## K2PtS2 (Immm, Z = 2, diffraction)
Lab-measured results
volume of the conventional unit cell: 238.2 Å³

## CeCuCd (P-62m, Z = 3)
Lab-measured results
volume of the conventional unit cell: 205.7 Å³